DFT results

formula, symmetry, system, theory, remark, result, expt.
ordered Mg₀.₇₅Hg₀.₂₅O, "Cmmm, No. 65", -, r2SCAN shifted to the HSE06 gap, -, refractive index at long wavelengths 1.99; electronic permittivity 3.94; refractive index at 589 nm 2.05; birefringence at long wavelengths 0.076; birefringence at 589 nm 0.100; onset of direct absorption at 1 per μm 3.07 eV, -
manganoblödite (Na₂Mn(SO₄)₂·4H₂O), -, -, r2SCAN+U, -, mean phonon frequency (Na) 173 cm-1; mean phonon frequency (Mn) 181 cm-1; mean phonon frequency (H) 1701 cm-1; mean phonon frequency (S) 675 cm-1; mean phonon frequency (O) 465 cm-1, -
TiS₃ (001) (P2₁/m) on a CsN₃ (101) (I4/mcm) substrate, -, -, r2SCAN+rVV10, -, work of separation 0.22 J/m²; shortest distance across 3.10 Å; interface dipole 0.07 eV, -
Li₃N, "P6/mmm, No. 191", "biaxial ε∥ = -2%, (0001) plane", PBEsol, -, volume 10 Å³ per atom, unstrained Li3N (P6/mmm): volume 11.36 Å³/atom (diffraction)
LaNi₄Si, "Cmmm, No. 65", -, r2SCAN, -, rms displacement along one axis at 0 K (La) 0.035 Å; rms displacement along one axis at 0 K (Ni) 0.043 Å; rms displacement along one axis at 0 K (Si) 0.048 Å, -
TbTiO₃Cl, "C2/m, No. 12", -, r2SCAN, 4f moments left out, net magnetic moment 0.0 μB per atom, -
RhO2 on Ga2AsSb(001), -, -, r2SCAN, -, interface energy -2.77 J/m², -
CsTcBr₆, "C2/m, No. 12", -, r2SCAN+rVV10, -, states at the Fermi level per eV per atom of its element (Tc 4d) 0.79; states at the Fermi level per eV per atom of its element (Br 4p) 0.58, -
Y₂MgS₃, "P3̄m1, No. 164", -, HSE06, -, calculated band gap 0.0 eV, -
BaAu₃Ga₄, "P4/mmm, No. 123", -, r2SCAN, -, field gradient Vzz (Ba) 6.31 ×10²¹ V/m²; field gradient's asymmetry (Ba) 0.00; quadrupole coupling size (Ba) 36.0 MHz; highest NQR line (Ba) 18.0 MHz; field gradient Vzz (Ga) -3.59 ×10²¹ V/m²; field gradient's asymmetry (Ga) 0.75, -
LiMgGa₂, "P4₂/mnm, No. 136", -, r2SCAN, -, formation energy -0.1 eV per atom, -
NiRh₂Pd, "P4/mmm, No. 123", -, r2SCAN, -, mean Bader charge (Ni) 0.23 e; mean Bader charge (Rh) -0.08 e; mean Bader charge (Pd) -0.07 e, -